Computed values

[r²SCAN+rVV10] MnPS3 in C2/m, (011) surface, ending in half a plane of S over half a plane of S, MnP, half a plane of S and 2 S, from the bulk band edges: surface ionization energy = 5.89 eV
[r2SCAN] ScHfNi4Si2 in #38: volume = 13.4 Å³ per atom
[r²SCAN's bands fitted to HSE06's (with spin-orbit coupling)] magnesium telluride (MgTe) in #166, temperature: 900, bands: hse06, carriers: electrons, doping: 19: band gap of the bands used, in HSE06 with spin-orbit coupling = 1.55 eV
[r2SCAN] BaSr2Y2Cu2PtO10 in #8: energy above hull = 14 meV/atom, cohesive energy = 5.52 eV/atom, density = 6.52 g/cm³, formation energy with spin-orbit coupling = -2.425 eV/atom
[r2SCAN] BaMnAgP in #129: bulk modulus = 45 GPa
[HSE06] zinc metavanadate (ZnV2O6) in #38: theoretical band gap = 3.30 eV; vs experimental value: ZnV2O6 (C2/m): band gap = 2.09 eV (powder, diffuse reflectance)
[HSE06] Cs2PbF4 in #139: theoretical least direct gap = 4.53 eV, theoretical band gap with spin-orbit coupling = 3.74 eV, theoretical least direct gap with spin-orbit coupling = 3.74 eV
[HSE06] OsSi4As4 in #1: theoretical band gap = 2.00 eV
[r²SCAN shifted to the HSE06 gap] Tl2Ga2Sb2O7 in #164: onset of direct absorption at 1 per μm = 4.24 eV, theoretical onset above band gap = 0.32 eV, onset of direct absorption at 10 per μm = 4.57 eV, direct absorption at 589 nm = 0.00 per μm, efficiency of an ideal solar cell 0.5 μm thick by direct absorption = 0.0 %
[r2SCAN] Li2CrF6 in #136, neutral F monovacancy (site 1 of 2), 36-atom cell: theoretical widest gap near the Fermi level = 1.692 eV, theoretical gap between filled and empty levels = 0.000 eV
[r²SCAN with HSE06 band edges] Tb3ONSe2 in #12, O monovacancy (remark: further charges may be stable): zero phonon line (hole capture at charge +1) = 1.66 eV, relaxation energy (hole capture at charge +1) = 0.71 eV, mean phonon energy (hole capture at charge +1) = 34 meV, lower bound on the Huang Rhys factor (hole capture at charge +1) = 20.9, classical barrier to nonradiative capture (hole capture at charge +1) = 0.32 eV, emission peak if radiative (hole capture at charge +1) = 0.96 eV
[rVV10] K2PdSe10 in #55: lattice constant a = 8.348 Å, lattice constant b = 16.537 Å, lattice constant c = 11.171 Å